DFT results

| Compound | Space group | Case | experimental value | Functional | Remark | Result |
|---|---|---|---|---|---|---|
| orthorhombic LaLuO<sub>3</sub> | - | substitutional Zr impurity at the La site, growth conditions giving the lowest defect formation energy | - | r2SCAN with HSE06 band edges | - | formation energy E<sub>f</sub> of the defect with charge +1 for a Fermi level at the top of the valence band -2.75 eV; formation energy E<sub>f</sub> of the defect with charge 0 for a Fermi level at the top of the valence band 2.04 eV; formation energy E<sub>f</sub> of the defect with charge -2 for a Fermi level at the top of the valence band 12.29 eV; formation energy E<sub>f</sub> of the defect with charge -3 for a Fermi level at the top of the valence band 17.88 eV |
| Au4 Hf1 | Fmmm, No. 69 | - | - | PET-MAD-S 1.6 (machine-learned potential) | - | V/N 18 Å3/atom |
| Ga1 Rh3 Y2 | R-3m, No. 166 | - | - | DFT-r2SCAN | - | EFG tensor eigenvalue V<sub>zz</sub> for Y 2.99 ×10²¹ V/m²; electric field gradient asymmetry η at the yttrium nucleus 0.00; EFG tensor eigenvalue V<sub>zz</sub> for Rh 11.5 ×10²¹ V/m²; electric field gradient asymmetry η at the rhodium nucleus 0.89; EFG tensor eigenvalue V<sub>zz</sub> for Ga -8.33 ×10²¹ V/m²; electric field gradient asymmetry η at the gallium nucleus 0.00 |
| Fr2 O1 | Pnma, No. 62 | - | - | r2SCAN+rVV10 | - | V/N 33 Å3/atom |
| Al2 Ca4 O11 Si2 | C2, No. 5 | T = 300 K | - | DFT-r2SCAN | - | κ<sub>L</sub>,a 3.8 W/(m K); LTC along the b-axis 3.2 W/(m K); lattice thermal conductivity κ<sub>l</sub> in the c direction 3.6 W/(m K) |
| B1 C1 Nd1 | P2<sub>1</sub>2<sub>1</sub>2<sub>1</sub>, No. 19 | - | - | DFT-r2SCAN | - | average Bader volume of Nd 19.1 Å³; average Bader volume of B 7.8 Å³; average Bader volume of C 17.1 Å³ |
| Al(100)/LaOBr(001) junction | - | - | - | r2SCAN+rVV10 | this method failed a lab check: work of separation | separation work 0.246 J/m^2 |
| MoTaNb2W4 | C2/m | - | - | DFT-r2SCAN | - | density 15.04 g/cm³; ⟨d<sub>NN</sub>⟩ 2.766 Å; lattice parameter along the a axis 5.549 Å; b 9.117 Å; lattice parameter c 5.540 Å; interaxial angle β in the conventional cell 109.3 ° |
| CuAu-I ordered InGaAs<sub>2</sub> | - | C–C complex (C<sub>As</sub>–C<sub>As</sub>), ordered mixed crystal | - | DFT-HSE06 | - | E(2+/2-) - E<sub>VBM</sub> 0.45 eV; E<sub>CBM</sub> - E(2+/2-) 0.17 eV |
| Au5 Pd4 Y1 | C2/m, No. 12 | - | - | DFT-r2SCAN | - | CIELAB lightness 80; redness (a*) -1; CIELAB yellow-blue coordinate b* 5; C* value in CIELAB color space 5 |
| alpha-Al2O3 | R-3c | Si on Al's site next to Zr on Al's site | - | DFT-HSE06 | some electrons of Si_Al–Zr_Al(-3) may be the host's own; some electrons of Si_Al–Zr_Al(-4) may be the host's own | E(3-/4-) - E<sub>VBM</sub> 7.73 eV; E<sub>CBM</sub> - E(3-/4-) 0.38 eV |
| Al1 O4 Ta1 | I4<sub>1</sub>md, No. 109 | temperature: 300 | Al1 O4 Ta1 (C2/m): thermal conductivity 3.9 W/(m K) (polycrystal, 94.5% dense, 298 K, laser flash with DSC heat capacity) | DFT-HSE06 | - | lattice thermal cond. κ<sub>latt</sub> ∥ c (T = 300 K, HSE06, Boltzmann eq.) 10.31 W/(m K) |
| Al2 Gd3 | P4<sub>2</sub>/mnm, No. 136 | 155Gd Mössbauer spectrum | - | DFT-r2SCAN | - | average isomer shift relative to the SmPd<sub>3</sub> source 0.32 mm/s |
| Ir1 Pt5 | C2/m, No. 12 | pressure: 8 GPa | - | OFR2 | - | mean density of states in a window of roughly ±0.2 eV centred on E<sub>F</sub> 1.526 states/eV per atom |
| Cs2TeCl4I2 | I4/m | - | - | DFT-r2SCAN | - | elastic stiffness constant C<sub>13</sub> 9.14 GPa; elastic stiffness constant C<sub>33</sub> 14.03 GPa; elastic stiffness constant C<sub>44</sub> 7.34 GPa; Poisson's ratio ν<sub>H</sub> in the Hill approximation 0.281; isotropic aggregate V<sub>P</sub> 2.242 km s⁻¹; speed of sound (shear waves, polycrystal) 1.238 km s⁻¹ |
| Ca2Ge | Fm-3m | - | - | DFT-r2SCAN | - | B/G ratio 1.41; longitudinal acoustic velocity 5.19 km s⁻¹; transverse elastic wave velocity v<sub>t</sub> 3.13 km s⁻¹; mean sound velocity v<sub>m</sub> 3.46 km s⁻¹; T<sub>D</sub> 329 K; minimum lattice thermal conductivity 0.65 W/(m K) |
| Ac3NbO7 | Cmm2 | - | - | DFT-r2SCAN | - | B<sub>0</sub> 126 GPa |
| Ba1 P1 Sb1 | P2<sub>1</sub>/m, No. 11 | - | - | r2SCAN+rVV10 | - | EFG tensor eigenvalue V<sub>zz</sub> for Ba 2.81 ×10²¹ V/m²; electric field gradient asymmetry η at the barium nucleus 0.45; modulus of the barium nuclear quadrupole coupling e²Qq/h 16.0 MHz; highest nuclear quadrupole resonance frequency of barium 8.28 MHz; EFG tensor eigenvalue V<sub>zz</sub> for Sb -38.4 ×10²¹ V/m²; electric field gradient asymmetry η at the antimony nucleus 0.05 |
| C40 VSi2 | P6422 | - | longitudinal speed of sound 8.76 km/s (by ultrasonic measurement), transverse speed of sound 5.535 km/s (ultrasonic), Debye temperature 665 K (calorimetric, low-temperature specific heat) | SCAN | - | longitudinal sound speed c<sub>l</sub> 9.18 km s⁻¹; speed of sound (shear) 5.79 km s⁻¹; T<sub>D</sub> 818 K |
| La1 Mn8 P5 | Pmmn, No. 59 | - | - | DFT-r2SCAN | - | magnetization 0.13 T; spin polarization ratio at the Fermi level -9 % |
| As2 Co1 | P2<sub>1</sub>/c, No. 14 | electrons in the conduction band | - | HSE06 + spin-orbit coupling | - | (S²σ/τ)_max at T = 300 K subject to abs(S) ≥ 100 μV/K 31 ×10¹⁰ W/(m K² s) |
| half-Heusler ZrCoSb | - | - | Young's modulus 201 GPa | vdW-DF-cx | - | polycrystalline shear modulus G 83.7 GPa; aggregate Young's modulus 211 GPa; effective isotropic Poisson ratio 0.263; elastic stiffness constant C<sub>11</sub> 291 GPa; elastic stiffness constant C<sub>12</sub> 77.3 GPa; elastic stiffness constant C<sub>13</sub> 77.3 GPa |
| Ga3 Mn1 Ni4 | R-3m, No. 166 | - | - | r2SCAN+rVV10 | - | ΔE<sub>f</sub> -0.4 eV/atom |
| C10H4Cl5NO2S | P-1 | -3% uniaxial strain along [001] | - | HSE06+D3(BJ) | - | CBM effective mass 3.84 m_0 |